Simulation summary

| Crystal | Space group | System | Functional | Remark | Result | experimental value |
|---|---|---|---|---|---|---|
| Rh6SnV | P4/mmm, #123 | - | r2SCAN meta-GGA | - | mean atomic volume 14.3 Å3/atom | - |
| As3Ge2PZn2 | C2, #5 | C incorporated on the P sublattice (CP) | HSE06 hybrid DFT | - | ε(0/-) − E_v 0.02 eV; E_c − ε(0/-) 1.33 eV | - |
| Ba2GdNbO6 | I4/m | - | r2SCAN+rVV10, with HSE06's ε∞ | - | low-frequency dielectric constant 41.6 | static permittivity 40 (Hakki-Coleman resonator) |
| PaRb2Se6Y2 | C2/m, #12 | - | r2SCAN+rVV10 | - | VB1–VB2 splitting in the spin channel of the VBM 1.82 eV; energy separation between the spin-up and spin-down valence-band maxima 1.73 eV | - |
| Cl2CuH4O2 | Pmna, #53 | at 7.5 GPa | r2SCAN+D3(BJ) | - | mean atomic volume 9.9 Å3/atom | Cl2CuH4O2 (Pmna) at ambient pressure: volume 12.30 Å³/atom (100 K, diffraction) |
| InRbTe | Cmcm, #63 | - | r2SCAN+rVV10 | - | occupied Te 5s band center relative to the Fermi level -11.17 eV; electron occupation of the 5p subshell per tellurium atom 4.8; occupied Te 5p band center relative to the Fermi level -2.55 eV | - |
| Ta3RuRh2 | Imma | - | r2SCAN meta-GGA | - | CIE 1976 lightness 79; CIE a* -3; b* -2; colour coordinate C* (CIELAB) 4 | - |
| Zr2STe3 | P-3m1 | - | rev-vdW-DF2 | - | D_calc 5.803 g cm⁻³; average nearest-neighbour interatomic distance 2.769 Å; lattice parameter a 7.686 Å; length of lattice vector c 6.681 Å; average distance from the Zr site to its 6 nearest neighbors 2.821 Å | - |
| Cs2HfF6 (cesium hexafluorohafnate) | P-3m1, #164 | S incorporated on the F sublattice (SF) | r2SCAN with HSE06 band edges | further charges may be stable | unpaired-electron count n_unp at a net charge of +3 0.00; unpaired-electron count n_unp at a net charge of +1 0.00; unpaired-electron count n_unp at a net charge of 0 1; unpaired-electron count n_unp at a net charge of -1 0.00 | - |
| InLaSi2 | P-3m1, #164 | (11-20) plane strained biaxially by -1.5% | r2SCAN meta-GGA | without LO-TO splitting | highest Γ-point phonon frequency 317 cm⁻¹ | - |
| Ba2InPaS6 | P21/c, #14 | - | r2SCAN meta-GGA | without LO-TO splitting | highest Γ-point phonon frequency 387 cm⁻¹ | - |
| CuFe | P4/mmm, #123 | - | r2SCAN meta-GGA | - | r²SCAN-calculated μ_0M_s 1.44 T | - |